Al5Ba5Pb (P-6m2, hexagonal) | r2SCAN meta-GGA | plasma frequency 2.3 eV | root-mean-square Fermi velocity 0.52 ×10⁶ m/s | electron–phonon coupling-weighted log-average phonon energy ħω_log 10 meV | λ-weighted rms phonon frequency √⟨ω²⟩ 15 meV | EPC constant λ × second moment of the phonon energy ⟨ω²⟩ 74 meV² | phonon energy at which the cumulative electron-phonon coupling λ(ω) reaches half its total 9.8 meV
ordered Zn0.25Hg0.75S0.25Se0.25Te0.5 (Cm, monoclinic) | MS2 (remark: doubtful: it includes the strain energy of another functional's geometry) | E_form -0.23 eV per atom
KSe3 (C2, monoclinic) | r2SCAN+rVV10 (remark: has imaginary modes) | most imaginary phonon frequency -11 cm-1 | phonon cut-off frequency ν_max 262 cm-1 | highest zone-center longitudinal optical phonon frequency 261 cm-1
Ti3Zn2 (I4/mmm, tetragonal) | r2SCAN meta-GGA | ρλ along the worst axis 36.6 ×10⁻¹⁶ Ω m² | degree of transport spin polarisation -4 %
Li2BaSnTe4 (I-42m) | r2SCAN+rVV10 | formation energy relative to the convex hull 2 meV per atom | cohesive energy Ec 3.43 eV per atom | crystallographic density Dx 4.88 g cm⁻³ | E_form (SOC) -1.058 eV per atom
CoF4K2 (C2/m, monoclinic) | r2SCAN+U and HSE06 | high-frequency dielectric constant 2.07 | ionic dielectric constant 4.64 | n 1.44 | birefringence Δn 0.010 | below-bandgap Fresnel reflectance 0.033 | optical polarizability 6.78 Å³ per formula unit
Ag6InMg2 (P4_2/mnm, tetragonal) | r2SCAN meta-GGA | σ_abs/V for a small spherical nanoparticle in water at λ = 400–700 nm 18 μm²/μm³ | σ_abs/V for a small spherical nanoparticle in water at λ = 700–1350 nm 1.9 μm²/μm³
PbTe (P63/mmc), electrons | r2SCAN + spin-orbit coupling (remark: The undoped crystal's own electrons and holes change the coefficient by 10 μV/K or more up to 10¹⁹ per cm³ at 300 K, up to 10²⁰ at 600 K and up to 10²⁰ at 900 K, and the second set's often at heavier doping and lower temperature too. Those values, of which some even have their sign reversed, hang on the overlap, and on giving electrons and holes the same relaxation time. r2SCAN can close a real gap. HSE06 gives these bands no gap) | S at carrier concentration 1e+18 cm⁻³ and T = 600 K 6 uV/K | S at carrier concentration 1e+19 cm⁻³ and T = 600 K -1 uV/K | S at carrier concentration 1e+20 cm⁻³ and T = 600 K -53 uV/K | S at carrier concentration 1e+21 cm⁻³ and T = 600 K -43 uV/K
C8H10N8O2 (P2_1/c, monoclinic) | r2SCAN+rVV10 | E_form -0.13 eV per atom
Cu4S4Ti (I-42m, tetragonal), holes | HSE06 + spin-orbit coupling | S at carrier concentration 1e+18 cm⁻³ and T = 600 K 757 uV/K | S at carrier concentration 1e+19 cm⁻³ and T = 600 K 559 uV/K | S at carrier concentration 1e+20 cm⁻³ and T = 600 K 363 uV/K | S at carrier concentration 1e+21 cm⁻³ and T = 600 K 179 uV/K
Pd4GaBi (Pmna) | r2SCAN meta-GGA | density of states at the Fermi level with spin-orbit coupling 0.39 per eV per atom
Ca2FN (Fd-3m, cubic), O_{N}, at the defect's most favorable μ limit | r2SCAN with HSE06 band edges (remark: further charges may be stable) | E_f(q = +1, EF = E_VBM) -1.89 eV | E_f(q = 0, EF = E_VBM) 0.37 eV | E_f(q = -1, EF = E_VBM) 2.61 eV
ZnO2 (Pa-3) | PET-OMat-S (machine-learned potential) | lowest optical-branch frequency at the BZ center (negative for an imaginary mode) 118.6 cm-1
MnRh3Ga4 (P4/mmm) | r2SCAN meta-GGA (remark: metallic, and in good metals electrons carry most of the heat) | Pugh's ductility index (B/G) 2.42 | longitudinal sound velocity 5.08 km s⁻¹ | transverse sound velocity 2.62 km s⁻¹ | average sound speed v_avg 2.93 km s⁻¹ | Debye temp. 365 K | lower limit of lattice thermal conductivity 1.0 W m-1 K-1
BaIn2O4 (Pnma, orthorhombic) | r2SCAN+rVV10 | atomic volume 14.1 A^3/atom; vs experiment: BaIn2O4 (P21/c): volume 14.68 Å³/atom (diffraction)
CuNiO2 (Pmmm), -1% uniaxial strain along [010] | DFT (PBEsol) | atomic volume 10.0 A^3/atom